Simulation summary

Q: What does HSE06 give for MgMnInCl5 in C2/c?
A: The theoretical least direct gap is 4.31 eV.

Q: What does HSE06 give for trigonal SiC in P3, #143?
A: The theoretical least direct gap is 3.63 eV.
Experiment gives SiC (3C, F-43m) a smallest direct gap of 5.8 eV (X5v-X1c critical point transition, assigned with band calculation, reflectivity).

Q: What does r2SCAN+rVV10 give for B3 ZnO?
A: The theoretical least direct gap is 1.09 eV.
Experiment gives it a band gap of 3.27 eV (zinc blende).

Q: What does HSE06 give for orthorhombic Na6Fe2(CO3)4(SO4) in Fddd, #70?
A: The theoretical least direct gap is 4.13 eV.

Q: What does HSE06 give for trigonal GdFeTeO6 in P-31c, #163?
A: The theoretical least direct gap is 3.89 eV and the theoretical band gap with spin-orbit coupling is 3.85 eV.

Q: What does r2SCANh give for rhombohedral Rb8AuIn11 in R-3c, #167?
A: The theoretical least direct gap is 1.17 eV, the density is 4.40 g/cm³ and the energy above competing phases is -2 meV/atom.

Task: estimate the HSE06 result for monoclinic Ag2Mo2O7 in P2_1/c, #14.
Answer: theoretical least direct gap 3.23 eV and theoretical band gap with spin-orbit coupling 3.12 eV
Experimentally, Ag2Mo2O7 (P-1) has a smallest direct gap of 2.71 eV (diffuse reflectance) and a band gap of 2.63 eV (diffuse reflectance).

Q: What does B3LYP give for marcasite FeTe2 (structure from r2SCAN relaxation)?
A: The theoretical least direct gap is 1.87 eV.